Simulation summary

At the HSE level, ScMnPb (P63/mmc) (remark: doubtful) shows an atomic volume of 22 Å³ per atom.

According to HISS+SOC, AgLaCaTe$_{3}$(010) (P2$_{1}$/m, no. 11) (8.7 Å film) (remark: doubtful: it includes the strain energy of another functional's geometry) has a surface energy σ of 0.7 J/m2.

According to HSE, Ga$_{3}$Hg$_{3}$Sb$_{2}$AsTe$_{3}$ (Cm, no. 8) (remark: doubtful: it includes the strain energy of another functional's geometry) has an E$_{mix}$ (ref. HgGaSbTe and HgGaAsTe, both R3m) of -1.239 meV atom⁻¹.

At the r2SCAN+U level, Ti$_{4}$O$_{7}$ (P1, no. 1) shows a m$_{e}$* at 32° from b of 2.6 m0, an effective mass of electrons at an angle of 23° to the normal of the ab plane of 6.5 m0 and an electron eff. mass (32° off the (100) normal) of 14 m0.

As measured, C6H6CuIN2O (P21/c) has a volume of 12.84 Å³/atom (173 K, diffraction). At the r2SCAN+rVV10 level, C6H6CuIN2O (P21/c) shows an atomic volume of 12 Å³ per atom.

According to r2SCAN with HSE06 band edges, nitrogen on the oxygen site (N$_{\mathrm{O}}$) in scheelite-type VLuO$_{4}$ (remark: further charges may be stable) has an unpaired-spin count for q = +3 of 0.00, an unpaired-spin count for q = +1 of 0.00, an unpaired-spin count for q = 0 of 1 and an unpaired-spin count for q = -1 of 0.00.

At the r²SCAN level, NiLa$_{2}$Si (Amm2, no. 38) shows a ħω_p of 2.13 eV, an rms Fermi velocity ⟨v_F²⟩^(1/2) of 2.37 ×10⁵ m/s, a product of resistivity and mean free path of 31.3 ×10⁻¹⁶ Ω m², a minimum plasma frequency of 1.83 eV, a maximum plasma frequency of 2.48 eV and a ρ × λ (best axis) of 20.8 ×10⁻¹⁶ Ω m².

At the r2SCAN+rVV10 level, a nickel disilicide (111)/SrGd$_{2}$O$_{4}$(101) stack shows a minimum atom–atom distance between film and substrate of 1.68 angstrom and an interface dipole barrier of 2.51 eV.

According to SOGGA, zirconium on the niobium site (Zr$_{\mathrm{Nb}}$) in NbTlOF$_{4}$ (C2, no. 5) (1 in 4) (remark: doubtful) has a total magnetization of the cell of 0.160 μB and a largest local spin magnetic moment μ$_{spin}$ of 0.066 μB.

At the r²SCAN level, ZnIr$_{2}$Mg$_{3}$Y$_{3}$ (P$\bar{6}$2m, no. 189) shows an energy width ΔE of the hyperbolic window of 0.00 eV and an average interband contribution to Im(ε) in the 800–2500 nm range of 43.

At the r²SCAN level, interstitial gallium paired with sulfur on the oxygen site (Ga$_{\mathrm{i}}$–S$_{\mathrm{O}}$) in beta-Ga$_{2}$O$_{3}$ (remark: S_O–Ga_i(+3) may not be converged) shows a trap level E$_{t}$ − E$_{v}$ (3+/1+) of 2.72 eV.

At the HSE level, BiCaBS$_{4}$ (C2/m, no. 12) shows a theoretical energy gap of 2.6 eV.